Simulation summary

When Cd<sub>9</sub>SnSe<sub>8</sub> (Cm) (near configuration) is calculated with r²SCAN, the binding energy E<sub>b</sub> of the defect pair (negative for attraction) is -1.626 eV.
When Hf<sub>2</sub>CrIn (Cmmm) is calculated with PBEsol, the V/N is 18.5 A^3/atom.
When La4As3F (Cmmm) is calculated with r2SCAN+rVV10, the formation enthalpy is -2.04 eV atom⁻¹.
We ran r²SCAN on Pd<sub>2</sub>Si/InGaAs<sub>2</sub>(001) and found that its interfacial energy is 0.97 J m⁻².
When 1L-Sb<sub>2</sub>Te<sub>3</sub>/1L-SnS is calculated with r2SCAN+rVV10, the binding energy between the layers is 18.7 meV/Å², the interlayer spacing is 3.37 Å and the dipole-induced potential step at the interface is 0.0664 eV.
When Ba<sub>4</sub>Co<sub>3</sub>NbO<sub>12</sub> (P1) is calculated with r2SCAN+U, the formation enthalpy is -2.38 eV atom⁻¹.
We ran r²SCAN on TaV<sub>2</sub>W<sub>3</sub>Mo<sub>6</sub> (Cmmm) and found that its reflectivity at 450 nm is 59 %, its reflectivity at 550 nm is 57 %, its reflectivity at 633 nm is 60 % and its reflectivity at 650 nm is 61 %.
We ran r²SCAN on La<sub>3</sub>Pd<sub>4</sub>Cu<sub>4</sub> (Immm) and found that its number of electrons in occupied 5d states per La atom is 2.2, its centroid of the occupied La 5d PDOS (E<sub>F</sub> = 0) is -2.50 eV, its number of electrons in occupied 4f states per La atom is 0.2, its centroid of the occupied La 4f PDOS (E<sub>F</sub> = 0) is -2.28 eV, its number of electrons in occupied 4d states per Pd atom is 9.3 and its centroid of the occupied Pd 4d PDOS (E<sub>F</sub> = 0) is -2.98 eV.
When Au4InGe (C2/m) is calculated with r²SCAN, the interband contribution to ε<sub>2</sub> at 3 eV is 10 and the interband contribution to ε<sub>2</sub> at 5 eV is 5.0.
We ran HSE06 on Be on Al's site in wurtzite AlN (P63mc) (remark: further charges may be stable) and found that its (0/-) level relative to the valence band maximum is 1.02 eV and its (0/-) level's depth below the conduction band minimum is 4.58 eV.
We ran PBE0 on dimorphite (As<sub>4</sub>S<sub>3</sub>) (0.5 GPa) and found that its theoretical bandgap is 3.45 eV.
We ran r²SCAN on Cu2MnAl Heusler alloy (Fm-3m) and found that its spin magnetic moment μ<sub>S</sub> on the manganese atom is 3.73 μ_B. In the lab, it shows an ordered moment of 3.7 μB (for Mn, 77 K, neutron diffraction).